Simulation summary

## Cl6 Ge1 Mn2 (space group C2/m), up-down-up-down spin configuration
HSE06 results
calculated band gap: 4.7 eV

## tantalum monophosphide (space group I4_1md)
OFR2 results
calculated band gap: 0.0 eV
expt.: band gap 0 eV (metallic, no gap)